First-principles data

| Crystal | Symmetry | Case | Method | Remark | ΔHf [eV atom⁻¹] | experimental value |
|---|---|---|---|---|---|---|
| orthorhombic Sr4Au3Sn | #25 | - | HSE | doubtful: it includes the strain energy of another functional's geometry | -0.66 | - |
| hexagonal Mg3PdGa2Al3 | #189 | - | GGA-PBEsol | - | -0.33 | - |
| trigonal ScCr6Te8 | #164 | - | r²SCAN+rVV10 | - | -0.56 | - |
| cubic FeNi2Ge | #225 | - | SevenNet-0 (machine-learned potential) | - | -0.18 | FeNi2Ge (alloy, Pm-3m): formation enthalpy = -103.2 kJ/mol (high-temperature direct reaction calorimetry) |
| tetragonal TiGeSb | #129 | - | r²SCAN+rVV10 | - | -0.48 | - |
| monoclinic Ga3AlN4 | #6 | - | r²SCAN+rVV10 | - | -0.95 | - |
| orthorhombic EuZn2Si2O7 | #63 | - | r²SCAN | - | -2.65 | - |
| monoclinic Li2CaCeS4 | #10 | - | r²SCAN | - | -1.92 | - |
| orthorhombic VRuCoPt | #47 | - | AM05 | - | -0.31 | - |
| monoclinic Mg2ZnO3 | #15 | - | r²SCAN+rVV10 | - | -2.55 | - |
| monoclinic Y2BiSbS6 | #6 | - | r²SCAN | - | -1.37 | - |
| orthorhombic Y3TaO7 | #20 | - | LDA | doubtful: it includes the strain energy of another functional's geometry | -3.98 | - |
| Mn5Si3-type Y5Si3 | - | - | r²SCAN+rVV10 | - | -0.80 | - |
| monoclinic CsZnInI4 | #11 | - | r²SCAN+rVV10 | - | -0.96 | - |
| hexagonal Na2CdZnP2 | #187 | - | HSE | - | -0.37 | - |
| hexagonal UAs | #194 | initial structure: wurtzite | MACE-MPA-0 (machine-learned potential) | - | -0.26 | UAs (Fm-3m): formation enthalpy = -234.3 kJ/mol, or -1.214 eV/atom (298.15 K, National Bureau of Standards selected thermochemical value) |